Calculated properties

4H-germanium carbide, -3% strain applied along the [0001] axis
functional: PBEsol
remark: without LO-TO splitting
highest zone-center phonon frequency: 812 cm-1

Ba2Ag4AuZn3 (space group #115)
functional: r2SCAN
interband ε2 (0.5 eV): 48
interband ε2 (0.75 eV): 40
interband ε2 (1 eV): 35
interband ε2 (1.25 eV): 28
interband ε2 (1.5 eV): 19
interband ε2 (2 eV): 19

YbGeTe3 (space group P-31m)
functional: r2SCAN+rVV10
electrons per atom (filled shells, Yb 5d): 1.9
electrons per atom (filled shells, Yb 4f): 13.5
band centre from the Fermi level (filled shells, Yb 4f): -1.14 eV
electrons per atom (filled shells, Ge 4s): 1.4
band centre from the Fermi level (filled shells, Ge 4s): -8.74 eV
electrons per atom (filled shells, Ge 4p): 2.5

YInO3 (space group P63/mmc)
functional: r2SCAN
volume: 14.1 Å³/atom
measured: YInO3 (P63cm): volume 13.86 Å³/atom (diffraction)

Y2AlInO6 (space group Cm), -1% biaxial strain in the (100) plane
functional: HSE06
lowest optical phonon at the zone centre (negative if imaginary): 89.04 cm⁻¹

Fe2S3 (diiron trisulfide) (space group #148)
functional: PBEsol+DMFT
largest lasting moment of a d shell in the paramagnet: 0.665 μB
largest instantaneous moment of a d shell: 1.747 μB
mass enhancement of the quasiparticles: 1.716

TiMo4Cr (space group #12)
functional: r2SCAN
plasma frequency: 5.11 eV
rms Fermi velocity: 5.27 ×10⁵ m/s
resistivity times mean free path: 10.8 ×10⁻¹⁶ Ω m²
lowest plasma frequency: 4.92 eV
highest plasma frequency: 5.33 eV
resistivity times mean free path along best axis: 10.1 ×10⁻¹⁶ Ω m²

YbCu2Si2 (space group I4/mmm), (100) surface, 7.8 Å film
functional: HSE06
work function: 4.16 eV

Ta4Nb4Mo (space group #139)
functional: r2SCAN
elastic constant (C11): 300 GPa
elastic constant (C12): 151 GPa
elastic constant (C13): 142 GPa
elastic constant (C33): 307 GPa
elastic constant (C44): 36.2 GPa
elastic constant (C66): 36.3 GPa

AgZn2AlS4 (space group #121)
functional: r2SCAN
electronic permittivity: 5.40
ionic permittivity: 2.86
refractive index: 2.32
birefringence: 0.032
reflectance below the gap: 0.159
electronic polarisability: 23.1 Å³ per formula unit

Cs2HgClBr3 (space group #71), (100) plane strained biaxially by -0.5%
functional: DD-r2SCANH
theoretical band gap: 3.37 eV

Bi2PdO4 (space group #14)
functional: r2SCAN+rVV10
volume: 15.0 Å³/atom
measured: Bi2PdO4 (I4cm): volume 15.69 Å³/atom (diffraction)

sodalite-type Na4Ga3Ge3O12Cl, at 300 kelvin
functional: r2SCAN
cubic forces at classical thermal displacements percent of harmonic: 17
four phonon percent of heat carrying phonons scattering: 11
tunnelling percent of conductivity: 11

Dy3Ga2 (space group #140)
functional: r2SCAN
energy above hull: 0.0 meV/atom
density: 8.40 g/cm³

CaMnN3 (space group #63)
functional: r2SCAN
quadrupole coupling size (Mn): 8.91 MHz
highest NQR line (Mn): 2.42 MHz

Ti2Fe2Ir2GaAl (space group #115)
functional: r2SCAN
elastic constant (C11): 418 GPa
elastic constant (C12): 128 GPa
elastic constant (C13): 150 GPa
elastic constant (C33): 397 GPa
elastic constant (C44): 145 GPa
elastic constant (C66): 124 GPa

C13H20BNO2 (space group #2)
functional: r2SCAN+rVV10
mean Bader basin volume (C): 9.5 Å³
mean Bader basin volume (H): 6.5 Å³
mean Bader basin volume (B): 1.6 Å³
mean Bader basin volume (O): 14.0 Å³
mean Bader basin volume (N): 9.5 Å³

La6MgGe2Se14 (space group P3)
functional: r2SCAN+rVV10
remark: without LO-TO splitting
highest zone-center phonon frequency: 305 cm-1

tetragonal strontium hafnium oxide(110) (space group #140)
functional: HSE06, as a correction to r2SCAN+rVV10
remark: from the mean of two faces 1.5 eV apart; about 1.8 eV more on a face of like energy; the crystal distorts in a learned potential
surface ionisation energy by HSE06: 6.00 eV
surface electron affinity by HSE06 at the most stable face: 0.24 eV

amorphous Si0.9Pr0.1O1.95 on GaN
functional: r2SCAN with hybrid band edges
remark: a learned potential made the glass; 4f levels left out
hole barrier: 2.134 eV

Zn2CoMn9N12 (space group #164)
functional: r2SCAN, harmonic
top of the phonon spectrum by r2SCAN: 648 cm⁻¹
lowest phonon among the waves that double the cell (negative if imaginary) by r2SCAN: 90 cm⁻¹
ratio of the lowest phonon gap's upper edge to its lower (1 if there is no gap) by r2SCAN: 1
harmonic heat capacity per volume at 298 K by r2SCAN: 3.67 MJ/(m³·K)

Be(NH3)4Cl2 (space group #33)
functional: r2SCAN+rVV10 shifted to the HSE06 gap
onset of direct absorption at 1 per μm: 6.34 eV
theoretical onset above band gap: 0.02 eV
onset of direct absorption at 10 per μm: 7.00 eV
direct absorption at 589 nm: 0.00 per μm
efficiency of an ideal solar cell 0.5 μm thick by direct absorption: 0.0 %

K3Ag2CeCl9 (space group P-3m1)
functional: r2SCAN+rVV10 shifted to the HSE06 gap
theoretical onset above band gap: 0.33 eV
onset of direct absorption at 10 per μm: 1.54 eV
direct absorption at 589 nm: 13 per μm
efficiency of an ideal solar cell 0.5 μm thick by direct absorption: 23.9 %

RhPd2Ga8 (space group #12)
functional: r2SCAN
width of hyperbolic range: 0.00 eV
mean interband ε2 from 800 to 2500 nm: 46